Crystal, Space group, System, Method, Remark, Result, experiment
B2 CoAl, Pm-3m, -, GGA-PBEsol, without LO-TO splitting, highest-frequency Γ mode without LO–TO splitting 341 cm^-1, -
Bi2S3, "P-3m1, trigonal", -, r²SCAN, -, clamped-ion dielectric permittivity ε(∞) 10.95, "Bi2S3 (orthorhombic, Pnma): electronic permittivity = 10.9"
Ra2LaI2Br5, "P21/m, monoclinic", -, HSE, -, computed E_gap 4.35 eV, -
PdSeCl, "P-1, triclinic", -, r²SCAN+rVV10, -, volume per atom 22.0 Å³ per atom, -
MnCoPtNi, Pmmm, -, PET-OMat-S (machine-learned potential), -, formation energy from the elements -0.17 eV atom⁻¹, -
GaO(OH), "R3m, rhombohedral", -, r²SCAN+rVV10, -, ferroelectric double-well depth 10.5 meV/atom; ferroelectric switching barrier 10.5 meV/atom, -
Cs4UO5, I4/m, -, r²SCAN+rVV10, -, volume per atom 24.9 Å³ per atom, -
zinc-blende SiGe, F-43m, -1% biaxial strain in the (001) plane, GFN1-xTB (tight binding), -, volume per atom 22.9 Å³ per atom, -
ZrGe2O6, "P-31m, trigonal", -, GGA-PBE, -, crystal density 5.69 g/cm³; energy relative to competing phases 26 meV/atom; energy of cohesion 5.78 eV atom⁻¹, -
Na2UO4, Pbam, -, r²SCAN, -, crystal density 5.97 g/cm³; energy relative to competing phases -28 meV/atom; energy of cohesion 5.53 eV atom⁻¹, Na2UO4 (phase not stated): density = 5.51 g/cm³
zinc-blende CdSe, F-43m, -, PET-MAD-S 1.6 (machine-learned potential), -, Tr(κL)/3 at 300 K 9.677 W/mK; Tr(κL)/3 at 300 K with zero isotopic mass variance 10.00 W/mK, "CdSe (hexagonal, P63mc): thermal conductivity = 0.09 W/(cm K)"
beta-BaCu2S2, -, -, GGA-PBE, -, volume per atom 19.6 Å³ per atom, BaCu2S2 (Pnma): volume = 19.51 Å³/atom (diffraction)
NaInSnTe4, "I-4, tetragonal", -, GGA-PBEsol, -, formation energy from the elements -0.32 eV atom⁻¹, -
YIr2Si2, I4/mmm, -, GGA-PBEsol, -, basal-plane ρe-ph at 300 K 24.99 μΩ cm; 300 K lattice-scattering resistivity along c 11.12 μΩ cm; EPC constant λ 0.318; electron mean free path at 300 K 10.28 nm, -
NaBaCoH6, "P4/nmm, tetragonal", -, r²SCAN, -, static εr 10.2, -
LaScPt2, "Cmcm, orthorhombic", -, r²SCAN, -, volume per atom 21.4 Å³ per atom, -
K2Ra2V3F12, "R-3m, rhombohedral", -, r²SCAN+rVV10, the magnetic order is undecided, net magnetization 0.16 μ_B/atom, -
KCu3O4, P4/mmm, -, r²SCAN+rVV10, -, crystal density 4.43 g/cm³; energy relative to competing phases 49 meV/atom; energy of cohesion 4.03 eV atom⁻¹, -
TaTeSe, "P63mc, hexagonal", -, rev-vdW-DF2, -, crystal density 8.70 g/cm³; energy relative to competing phases 34 meV/atom; electronic density of states at the Fermi level N(EF) 0.99 per eV per atom, -
GaB2N2P, "I-4m2, tetragonal", -, GW (G₀W₀@PBEsol), -, computed E_gap 1.77 eV, -
LaGaN2, "I-42d, tetragonal", -, "r²SCAN, averaged at 300 K", -, mean hole effective mass mh* 1.59 m0, -
L12 LuAl3, "Pm-3m, cubic", -, GGA-PBEsol, -, electrical resistivity at 300 K 7.4 μΩ cm, -
GaBP2, "R3m, rhombohedral", -, DFT-LDA, -, computed minimum vertical band gap 1.271 eV, -
ilmenite NaSbO3(10-11) slab, -, film 9.0 angstroms in thickness, PBE0@PBE, -, computed minimum vertical band gap 4.284 eV, "bulk NaSbO3 (ilmenite, R-3): band gap = 3.6 eV"
CsCl-type LaIn, Pm-3m, -, r²SCAN, -, crystal density 6.80 g/cm³; energy of cohesion 3.81 eV atom⁻¹; electronic density of states at the Fermi level N(EF) 0.42 per eV per atom, -
alpha-ZrNI, "Pmmn, orthorhombic", -, "a calculation of effective masses (r²SCAN on HSE06+D3's structure, without spin-orbit coupling)", -, "mean hole effective mass mh* 0.43 m0; m*_DOS,e 1.26 m0; effective electron mass mn* in the direction of lowest mass 0.30 m0; splitting between the lowest and next conduction bands at the conduction band minimum 1.80 eV; valence-band DOS effective mass 0.64 m0; hole effective mass in the lightest direction 0.18 m0", -
wurtzite InP(11-20) slab, "P63mc, hexagonal", film 8.4 angstroms in thickness, GGA-PBEsol, -, conduction band minimum below the vacuum level 4.00 eV, "InP (cubic, F-43m): surface electron affinity = 4.4 eV"
B2NAs, "P-4m2, tetragonal", (001)-plane biaxial strain: -2%, GGA-PBEsol, -, volume per atom 9.2 Å³ per atom, -
YAlN2, "P3m1, trigonal", (0001)-plane biaxial strain: -2%, DFT-LDA, -, hole eff. mass (directional harmonic avg.) 1.104 m0; strain-induced change in total energy 6.472 meV/atom; average in-plane stress (σxx + σyy)/2 (tensile > 0) -3.780 GPa, -
Pd6In2Si, "P-62m, hexagonal", -, r²SCAN, -, crystal density 10.31 g/cm³; energy relative to competing phases 18 meV/atom; energy of cohesion 4.38 eV atom⁻¹; electronic density of states at the Fermi level N(EF) 0.36 per eV per atom, -
InCrTeO6, "P42nm, tetragonal", -, r²SCAN, the magnetic order is undecided, largest atomic magnetic moment 2.43 Bohr magnetons; net magnetization 0.34 T; energy of the lowest non-ferromagnetic order relative to the ferromagnetic state 0.0 meV per magnetic atom, -
RhSeCl, "P63mc, hexagonal", -, r²SCAN+rVV10, -, "m*_DOS,e 4.39 m0; effective electron mass mn* in the direction of lowest mass 0.86 m0; largest principal value of the conduction-band effective mass tensor 1.63 m0; splitting between the lowest and next conduction bands at the conduction band minimum 0.31 eV; valence-band DOS effective mass 6.45 m0; hole effective mass in the lightest direction 1.68 m0", -